DFT results

DFT-r2SCAN run on Zn2ScSbO6 [R3] finished: average volume per atom = 11.1 Å^3/atom
SCAN run on tetragonal Al2AsBP2 [I-4m2] (remark: without LO-TO splitting) finished: maximum zone-center phonon frequency (no LO-TO splitting) = 650 1/cm
GLLB-SC run on antifluorite Na2S [Fm-3m], at 2 GPa (remark: doubtful) finished: hole effective mass m_h* harmonically averaged over directions = 1.348 m0
r²SCAN+rVV10 run on YGeS [P4/nmm] finished: solar absorptance α_s (flat surface) = 46 %, plasmonic quality factor −ε_1/ε_2 at 633 nm = 0.60, reflectance at 633 nm = 58 %
r²SCAN+rVV10 run on cubic INa6OSb [F-43m] finished: average volume per atom = 24.8 Å^3/atom
GLLB-SC run on rhombohedral ordered Cd0.5Mg0.5Te [R3m] finished: hole effective mass m_h* harmonically averaged over directions = 0.317 m0
DFT-PBE run on hexagonal As3K2Mo3 [P-6m2] finished: average volume per atom = 25.4 Å^3/atom
DFT-PBEsol run on hexagonal Cu2MoTi [P-6m2], on the lattice of TiTaCu2 (remark: doubtful) finished: average Fermi velocity = 2.592 10⁵ m/s
DFT-r2SCAN run on trigonal AlBP2 [P3m1], -3% uniaxial strain along [1-100] finished: strain energy E_s = 9.159 meV atom⁻¹, σ_uniaxial (tensile > 0) = -6.144 GPa
PBEsol, harmonic run on antiperovskite AlCHo3, at: R finished: lowest zone-centre optic phonon wavenumber calculated with PBEsol (negative when imaginary) = 69 1/cm, ω_max(Γ) (PBEsol, no NAC) = 276 1/cm, lowest cell-doubling zone-boundary phonon frequency from PBEsol (imaginary frequencies given as negative) = 24 1/cm, most negative imaginary-mode wavenumber calculated with the PBEsol functional (0 if none) = 0 1/cm, PBEsol highest phonon frequency ω_max = 524 1/cm, average phonon frequency (PBEsol) = 184 1/cm
DFT-r2SCAN run on Lu2CSb [P63/mmc] finished: magnetic moment = 0.00 Bohr magnetons per atom
DFT-r2SCAN run on orthorhombic BaMgSn2 [Cmcm] finished: E_form = -0.57 eV/atom
DFT-r2SCAN run on Sr3Zn2Ga4 [P-3m1] finished: computed electronic band gap = 0.00 eV
r²SCAN+rVV10 run on monoclinic Sc2Te4V [Cm] finished: average volume per atom = 27.4 Å^3/atom
DFT-PBE run on Cs2Sn2O3 [I213] finished: average volume per atom = 27.4 Å^3/atom; vs measured: Cs2Sn2O3 (Pnma): volume 26.63 Å³/atom (diffraction)
DFT-r2SCAN run on hexagonal HfN4NbV2 [P-6m2] finished: B_0 = 310 GPa
HSEsol run on rhombohedral Ba2BrCuO2 [R-3m] finished: magnetic moment = 0.00 Bohr magnetons per atom
DFT-r2SCAN run on orthorhombic B6MgY [Cmmm] finished: shear elastic modulus = 105 GPa, modulus of elasticity = 255 GPa
DFT-HSE06 run on monoclinic AsRhSb [P21/c] finished: computed E_g^dir = 0.74 eV; vs measured: band gap 0.4 eV (ceramic, 300 to 500 K, approximate thermal gap, sintered sample, resistivity vs temperature)
DFT-PBEsol run on tetragonal CaCu2 [I4/mmm] finished: D_calc = 5.287 g/cm^3, mean distance to the closest neighbouring atom = 2.607 Å, unit-cell edge length a = 3.294 Å, lattice parameter c = 9.680 Å, ⟨d⟩ from the Ca site to its 10 NNs = 3.020 Å
DFT-PBE run on YPt2 [Fd-3m] finished: electronic DOS in a window of about ±0.2 eV centered on the Fermi energy = 0.556 states/eV per atom
DFT-r2SCAN run on cubic FeIr3 [Pm-3m] finished: formation energy ΔE_cp relative to the most competing phases = 31 meV atom⁻¹, density of states at the Fermi level = 0.93 per eV per atom
SCAN run on rhombohedral C2SiTi [R3m] (remark: doubtful: it includes the strain energy of another functional's geometry) finished: E_form = -0.19 eV/atom
r²SCAN+rVV10 run on tetragonal Au4Cd4Cs [P4/mmm] finished: average volume per atom = 23.2 Å^3/atom
DFT-r2SCAN run on orthorhombic AsMn4RbSe3 [Amm2] finished: magnetic moment = 0.00 Bohr magnetons per atom
PET-OMat-S (machine-learned potential) run on tetragonal HgTe3Zn2 [I-4m2] finished: E_form = -0.36 eV/atom
PBEsol on HSE06 bands+SOC run on MgO [Fm-3m] finished: electron mobility (directional average, 300 K) = 287.5 cm² V⁻¹ s⁻¹; vs measured: electron mobility 10 cm²/(V s)
DFT-PBEsol run on wurtzite zinc sulphide, +2.4% uniaxial strain along [0001] finished: B_0 = 74 GPa; vs measured: unstrained ZnS (P63mc): bulk modulus 76 GPa (single crystal)
r²SCAN+rVV10 run on monoclinic InNaS2 [P2] finished: D_calc = 4.09 g/cm^3, formation energy ΔE_cp relative to the most competing phases = 40 meV atom⁻¹, cohesive energy = 3.56 eV/atom
DFT-PBE run on rhombohedral Co7Mn6 [R-3m] finished: E_form = 0.07 eV/atom
r²SCAN+D4 run on monoclinic MoO2(OH)2·H2O [C2] finished: E_form = -1.44 eV/atom; vs measured: H2MoO4(H2O) (yellow, P21/c): formation enthalpy -325 kcal/mol (298 K)
r²SCAN+D4 run on trigonal SeTeZr [P3m1] finished: average volume per atom = 28.9 Å^3/atom